For tellurium, the electron affinity is 190 kJ/mol.

In the gas phase, iodine has an electron affinity of 295 kJ/mol as a free atom.

The electron affinity of xenon is not positive, as its atom forms no stable anion.

The element cesium has an electron affinity of 46 kJ/mol.

Barium has an electron affinity of 14 kJ/mol.

Lanthanum's electron affinity is 54 kJ/mol.

The electron affinity of cerium is 58 kJ/mol.

In the gas phase, praseodymium has an electron affinity of 11 kJ/mol as a free atom.

What is the electron affinity of neodymium? It is 9.4 kJ/mol.

The electron affinity of europium is 11 kJ/mol.